Calculated properties

| Compound | Space group | Case | Theory | Remark | net spin moment [μ_B/atom] | experimental value |
|---|---|---|---|---|---|---|
| STe₂Y₂ | Fddd | - | r2SCAN+rVV10 | - | 0.00 | - |
| Cr₂O₂₄P₆SbTi₃ | P1 | - | r2SCAN+U | - | 0.19 | - |
| Ti3Pt4Si4 | Immm | - | r2SCAN meta-GGA | - | 0.00 | - |
| CrS2 | I-42d | - | r2SCAN+rVV10 | - | 0.67 | - |
| Mg₂NiO₄Zn | P2/m | - | r2SCAN+U | - | 0.00 | - |
| MgSe₄Sr₃ | P4/mmm | - | r2SCAN+rVV10 | - | 0.00 | - |
| YBiGaSbO7 | Imma | - | r2SCAN meta-GGA | - | 0.00 | - |
| AlLa₃NiSe₇ | P6₃ | - | r2SCAN meta-GGA | - | 0.00 | - |
| Co₄FeGa₂Mn | R3m | R3m order with 75% unlike pairs | r2SCAN+rVV10 | - | 1.24 | - |
| MgMnV2O6 | C2/c | - | r2SCAN+U | - | 0.70 | - |
| NiPt₇ | Fm-3m | +2% biaxial strain in the (001) plane | DFT (PBEsol) | doubtful | 0.23 | - |
| Al₄MnRh₂ | R-3m | - | DFT-LDA | - | 0.42 | - |
| Ge₃SeTe₂ | P-3m1 | - | r2SCAN+rVV10 | - | 0.00 | - |
| Al₃S₂Te | Cm | - | r2SCAN meta-GGA | - | 0.00 | - |
| zinc titanium nitride | P3m1 | - | r2SCAN meta-GGA | - | 0.00 | - |
| hexagonal GaMnPt | P6₃/mmc | - | r2SCAN+rVV10 | - | 1.35 | saturation moment per atom = 1.05 μB (Ni2In type, powder, magnetometry) |